Calculated properties

Fe3Cr3Ge2 in R32, keeping the Cr3Mo3Ge2 lattice
functional: MS-B86bl
DOS within ~0.2 eV of EF: 0.827 states/eV per atom
DOS spin polarization near EF: -21.68 %
maximum local spin moment: 2.445 μB

FeZnGeO4 in P4_122
functional: r²SCAN+U
shear modulus μ: 74.1 GPa
Young's modulus of elasticity: 196 GPa
negative ratio of transverse to axial strain: 0.32
mass per unit volume: 5.80 g/cm³
bulk modulus under hydrostatic loading: 180 GPa
universal anisotropy index A^U: 0.51

TiZrSe2H2Br2 in R3m, superlattice with 1/1 periodicity
functional: PET-OMAD-S+D3(BJ) (machine-learned potential)
K0: 53 GPa

hexagonal MoTe2(0001) deposited on PtS(100)
functional: r²SCAN+rVV10 with HSE06 band edges
valence-band edge of the film above that of the substrate: -0.617 eV
conduction-band edge of the film above that of the substrate: -0.975 eV

Mg2Ag3Au4 in C2/m
functional: r2SCAN meta-GGA
free-carrier plasma energy without interband screening: 7.20 eV
lowest unscreened intraband plasma energy over electric-field directions: 6.91 eV
localized surface plasmon resonance quality factor −ε1/ε2 at 633 nm: 2.8
total solar absorptance of an opaque surface: 17 %
light transmittance τv of a 10 nm layer: 42 %
width of the hyperbolic region: 0.00 eV

GeSi3 in Cm
functional: r2SCAN meta-GGA
lattice parameter a: 12.88 Å
cell length b: 3.885 Å
unit-cell edge length c: 6.727 Å
mass per unit volume: 3.143 g/cm³
mean nearest-neighbor separation: 2.366 Å
interaxial angle β in the conventional cell: 100.0 degrees

BiAu3Te4 in C2/m
functional: r2SCAN meta-GGA
volume per atom: 27.7 Å³ per atom

Fe4ScSb12 in Im-3
functional: r2SCAN meta-GGA
Fermi-level DOS including spin-orbit effects: 0.27 per eV per atom

Hf2Cu3LiO6 in P6_3/mcm
functional: r²SCAN+U
net magnetic moment μ: 0.00 μB per atom

TaNi2Te2Se in P21/m
functional: r²SCAN+rVV10
average Bader volume per Ni atom: 12.5 Å³
average Bader volume per Ta atom: 14.0 Å³
average Bader volume per Te atom: 32.1 Å³
average Bader volume per Se atom: 29.8 Å³

Fe2Zr2GeSb in I-42d
functional: MACE-MPA-0 (machine-learned potential)
stiffness matrix element C44: 48.32 GPa
ν (Hill average): 0.314
vL (polycrystal): 5.261 km s⁻¹
isotropic aggregate VS: 2.738 km s⁻¹
θD from the mean sound velocity: 347.3 K

Pd24La2Na2As16O in Amm2, without spin polarization
functional: r2SCAN meta-GGA
theoretical band gap Eg: 0.00 eV

Cu5As in P-62m
functional: r2SCAN meta-GGA
ε1 at 633 nm: -9.8
imaginary part of the dielectric constant at a wavelength of 633 nm: 25

V2Ba2Te2O11 in P2_1/m
functional: r²SCAN shifted to the HSE06 gap
refractive index n along [100] at λ = 589 nm: 1.98
nb(589 nm): 2.03
refractive index at 589 nm normal to the ab plane: 2.08

PbZnO2 in Pmn21
functional: r²SCAN+rVV10
E_above_hull: 61 meV/atom
cohesive energy (E_coh): 4.03 eV/atom
mass per unit volume: 8.00 g/cm³
heat of formation with spin-orbit effects included: -1.350 eV/atom

LaZnGa4 in Cmcm
functional: r2SCAN meta-GGA
color coordinate L*: 86
a* value: 0.00
b*: 2
C*ab: 2

InMn4Zr in F-43m, spin arrangement: tetrahedral
functional: HSEsol
remark: doubtful: it includes the strain energy of another functional's geometry
energy relative to the ferromagnetically initialized state: -63.33 meV per Mn atom

Cr2MnO4 in Fd-3m, (100) slab
functional: r²SCAN+rVV10
surface electron affinity (semilocal DFT): 2.22 eV
E_vac − E_VBM (semilocal DFT): 4.38 eV

Zn2KCsSb2 in P-3m1
functional: DFT (PBEsol)
harmonic mean of the directional hole effective masses: 0.085 m₀
G_VRH: 18.74 GPa
isotropic Young's modulus in the Voigt–Reuss–Hill (VRH) scheme: 45.74 GPa
stiffness matrix element C11: 79.51 GPa
stiffness matrix element C12: 24.83 GPa

ScPd3Al2 in P4/mmm
functional: r2SCAN meta-GGA
reflectance at a wavelength of 450 nm: 32 %
reflectance at a wavelength of 550 nm: 51 %
reflectance at a wavelength of 633 nm: 64 %
reflectance at a wavelength of 650 nm: 66 %

MoTe2 in Pnnm
functional: DFT (PBEsol)
remark: doubtful
ρ(300 K): 53.3 μΩ cm
measured: MoTe2 (1T' monoclinic, P21/m): resistivity 1000 μΩ cm (295 K, four-probe electrical resistivity)

Al3MgC2N in P6_3/mmc
functional: r²SCAN+rVV10
K0: 161 GPa

PtP2S6 in C2, valence-band holes
functional: r²SCAN+SOC
remark: The undoped crystal's own electrons and holes change the coefficient by 10 μV/K or more up to 10¹⁸ per cm³ at 900 K, and the second set's often at heavier doping and lower temperature too. Those values hang on the gap, and on giving electrons and holes the same relaxation time. r2SCAN usually makes a gap too narrow. HSE06 gives these bands a gap of 1.85 eV
absolute Seebeck coefficient S(T = 300 K) at doping level N = 1e+18 cm⁻³: 568 μV K⁻¹
absolute Seebeck coefficient S(T = 300 K) at doping level N = 1e+19 cm⁻³: 372 μV K⁻¹
absolute Seebeck coefficient S(T = 300 K) at doping level N = 1e+20 cm⁻³: 193 μV K⁻¹
absolute Seebeck coefficient S(T = 300 K) at doping level N = 1e+21 cm⁻³: 88 μV K⁻¹

α-quartz SiO2 in P3221, Mg on Si's site next to N on O's site
functional: PBE0
remark: Mg_Si–N_O(-3) may not be converged; Mg_Si–N_O can rearrange into a lower defect
pairing energy (Mg_Si^{2-} + N_O^{1-} -> (Mg_Si-N_O)^{3-}, energy cost of separating the pair): -2.06 eV

Fd-3m Si(111) on Fd-3m Ge(111)
functional: r²SCAN+rVV10
ideal work of separation: 3.20 J/m2
shortest cross-interface distance d_min: 2.40 Å
interface dipole: -0.35 eV

TaW2Ga in P4/mmm
functional: PET-OMAD-S (machine-learned potential)
min. optical phonon freq. at Γ (imag. as negative): 125.7 cm⁻¹

Ni(111) on top of LiGaO2(100)
functional: r²SCAN+rVV10
interfacial separation: 1.94 Å

AuY in Cmcm
functional: r2SCAN meta-GGA
Y 4d PDOS at EF (states/eV/Y atom): 0.98
Au 5d PDOS at EF (states/eV/Au atom): 0.042

ZrAgCsTe3 in Cmcm
functional: r²SCAN+rVV10
shear modulus μ: 18 GPa
Young's modulus of elasticity: 45 GPa

V2CrScO6 in P1
functional: r²SCAN+U
EFG tensor eigenvalue Vzz for Sc: 2.06 ×10²¹ V/m²
EFG asymmetry parameter η at the Sc site: 0.58
Sc NQCC (absolute value): 11.0 MHz
maximum scandium nuclear quadrupole resonance (NQR) frequency: 2.27 MHz
EFG tensor eigenvalue Vzz for Cr: 0.99 ×10²¹ V/m²
EFG asymmetry parameter η at the Cr site: 0.64

RbGaPH in P3m1
functional: r2SCAN meta-GGA
bulk/shear modulus ratio: 1.52
longitudinal sound velocity: 4.54 km s⁻¹
transverse acoustic velocity: 2.69 km s⁻¹
mean sound velocity vm: 2.98 km s⁻¹
characteristic Debye temperature Θ: 320 K
minimal lattice thermal conductivity (k_min): 0.72 W/m·K

TiSbS2 in R-3m
functional: r2SCAN meta-GGA
absorptive part of the interband relative permittivity at 3 eV: 6.0
absorptive part of the interband relative permittivity at 5 eV: 7.2